DFT results

Zr3Cu4Si4 (Immm), neutral Zr vacancy, site 4j at 0.5 0 0.37, Zr-rich by DFT (r2SCAN) => unrelaxed defect formation energy 2.91 eV, ΔM_tot 0.0 μB
Ba2CaMg9 (R-3m) by DFT (r2SCAN) => mean Bader basin volume V_Bader of Ba 33.1 Å3, mean Bader basin volume V_Bader of Ca 19.6 Å3, mean Bader basin volume V_Bader of Mg 30.9 Å3
Ni3GeTe2, sheet, two layers, parallel, Te over Te by HSE06+D3(BJ) => electron work function 4.5 eV
BaMoO₄Cl (C2/m) by r2SCAN+rVV10 => E_hull 128 meV per atom, cohesion energy 5.31 eV/atom, crystal density 4.18 g/cm^3
Be₂Zr (P6/mmm) by hybrid DFT (HSE06) => electronic density of states near the Fermi level (within about 0.2 eV) 0.461 states/eV per atom, avg. Fermi velocity vF 5.627 10⁵ m/s
MgIn2 (Immm) by DFT (r2SCAN) => single-crystal elastic constant C44 10.3 GPa, single-crystal elastic constant C55 8.2 GPa, single-crystal elastic constant C66 14.1 GPa
LaMn₄P₁₂ (Im3̄) by DFT (r2SCAN) => N(EF) 0.28 per eV per atom
OsGa₃ (P4₂/mnm) by DFT (r2SCAN) => u_rms,∥c(Os, 298 K) 0.056 Å, rms displacement of Os perpendicular to c at 298 K 0.052 Å, u_rms,∥c(Ga, 298 K) 0.091 Å, rms displacement of Ga perpendicular to c at 298 K 0.084 Å
La3CuSnSe7 (P63), Mg on La's site, in the growth that favours it most by r2SCAN+rVV10 with HSE06 band edges (remark: further charges may be stable) => formation energy E_f of the defect with charge +1 for a Fermi level at the top of the valence band 1.79 eV, formation energy E_f of the defect with charge 0 for a Fermi level at the top of the valence band 1.50 eV, formation energy E_f of the defect with charge -1 for a Fermi level at the top of the valence band 1.98 eV
Ag₂AlGeTe₄ (Pmn2₁) by hybrid DFT (HSE06) => calculated energy gap including spin-orbit interaction 0.00 eV
LaBiSb₂ (P4/mmm) by r2SCAN+rVV10 => ΔHf -0.7 eV/atom
K₂PmSmSe₄ (P2/m) by r2SCAN+rVV10 shifted to the HSE06 gap (remark: 4f levels left out) => calculated absorption onset relative to the band gap 0.63 eV, photon energy at which the direct absorption coefficient reaches 10 μm⁻¹ 3.38 eV, optical absorption coefficient for vertical transitions at a wavelength of 589 nm 0.00 per μm, theoretical maximum power conversion efficiency of a 0.5 μm thick solar cell from direct absorption 2.0 %
MgAgS₂O₆ (C2/m) by r2SCAN+D3(BJ) => electronic density of states near the Fermi level (within about 0.4 eV) 0.250 states/eV per atom
Ba₅Mg₄Ag (P4/mmm) by DFT (r2SCAN) => product of resistivity and electron mean free path along the least favourable axis 29.3 ×10⁻¹⁶ Ω m²
ordered Pt₂Sn₀.₅Si₀.₅ (R3̄m) by DFT (r2SCAN) => CIE 1976 lightness 81, CIELAB a* (+ red, − green) 3, CIELAB b* 4, CIELAB chroma 4
Y2IrCuC (P4/mmm) by DFT (r2SCAN) => bulk modulus B0 124 GPa
Cd0.857Ge0.143Te (F-43m), random alloy by r2SCAN+rVV10 => average nearest-neighbor distance d(Cd–Te) 2.83 Å, average nearest-neighbor distance d(Ge–Te) 2.89 Å
In₂BiAs (P4̄m2) by hybrid DFT (HSE06) => calculated energy gap including spin-orbit interaction 0.00 eV
amorphous 68.4HfO₂-31.6Al₂O₃ (mol%) by r2SCAN+rVV10 (remark: a learned potential made the glass) => cv (harmonic, 100 K) 0.132 kJ/(kg K), cv (harmonic, 150 K) 0.209 kJ/(kg K), cv (harmonic, 200 K) 0.274 kJ/(kg K), cv (harmonic, 250 K) 0.325 kJ/(kg K), cv (harmonic, 300 K) 0.364 kJ/(kg K), cv (harmonic, 400 K) 0.416 kJ/(kg K)
BaMn₂Ti₂O₇ (Imm2) by r2SCAN+U shifted to the HSE06 gap => photon energy at which the direct absorption coefficient reaches 1 μm⁻¹ 3.49 eV, calculated absorption onset relative to the band gap 0.48 eV, photon energy at which the direct absorption coefficient reaches 10 μm⁻¹ 3.98 eV, optical absorption coefficient for vertical transitions at a wavelength of 589 nm 0.00 per μm, theoretical maximum power conversion efficiency of a 0.5 μm thick solar cell from direct absorption 1.1 %
ordered Mg₀.₈Zn₀.₂O (I4/m) by a hybrid's calculation of manganese's light (HSE06 ΔSCF on r2SCAN+U's structure, scaled to measurement) => Eem(Mn²⁺) 1.661 eV
Cs4Ge(P2Se6)2 (Pca21) by vdW-DF-cx => ΔHf -0.6 eV/atom
Ag₃Sc₃ZrS₈ (R3̄m) by DFT (r2SCAN) => G-modulus 14.1 GPa, elastic modulus 39.4 GPa, Poisson's ratio ν 0.40, crystal density 4.33 g/cm^3, bulk modulus (K) 64.1 GPa, Ranganathan–Ostoja-Starzewski anisotropy index 24
Ca₂Rh₂O₇ (Fd3̄m) by DFT (r2SCAN) => number of 4d electrons per rhodium atom in filled states 6.7, barycentre of the filled part of the Rh 4d band referenced to the Fermi energy -3.94 eV, number of 2p electrons per oxygen atom in filled states 4.9, barycentre of the filled part of the O 2p band referenced to the Fermi energy -2.83 eV
Ag₂GaAlO₄ (P3̄m1), (101̄1) slab, outermost layer half a layer of Ga, subsurface O by DFT (r2SCAN) => surface energy σ 1.4 J m⁻²
Ti(101̄0) (P6₃/mmc) on BaS(100) (Fm3̄m) by r2SCAN+rVV10 (remark: this method failed a lab check: work of separation) => work of separation 1.62 J m⁻²
C₃H₂₀N₄S₁₀ (Fmm2) by HSE06+D3(BJ) => calculated minimum vertical band gap 2.518 eV
Cd₂Si₂AsP₃ (C2) by DFT (r2SCAN) => volume V at T = 300 K 22.03 Å³ per atom, theoretical density at a temperature of 300 K 4.23 g/cm^3, B_static 79 GPa
Sr₂Pt₄SnGeSi₂ (P2₁/m), 2 + 2 superlattice by DFT (r2SCAN) (remark: doubtful: the cells may differ in a second way, such as a distortion that only some of them made, so their differences needn't come from the stated change) => electronic density of states near the Fermi level (within about 0.4 eV) 0.398 states/eV per atom
PdSn4 on InAlP2(001) by DFT (r2SCAN) => areal energy density of the interface 0.62 J m⁻²
K₂Ac₂PaTe₆ (C2/m) by r2SCAN+rVV10 shifted to the HSE06 gap => calculated absorption onset relative to the band gap 0.06 eV, photon energy at which the direct absorption coefficient reaches 10 μm⁻¹ 3.81 eV, optical absorption coefficient for vertical transitions at a wavelength of 589 nm 0.00 per μm, theoretical maximum power conversion efficiency of a 0.5 μm thick solar cell from direct absorption 7.6 %
Sc₇Pd₂Se₂ (Imm2) by DFT (r2SCAN) => Sc 3d contribution to N(EF) in states per eV per Sc atom 1.08, Pd 4d contribution to N(EF) in states per eV per Pd atom 0.12, Se 4p contribution to N(EF) in states per eV per Se atom 0.035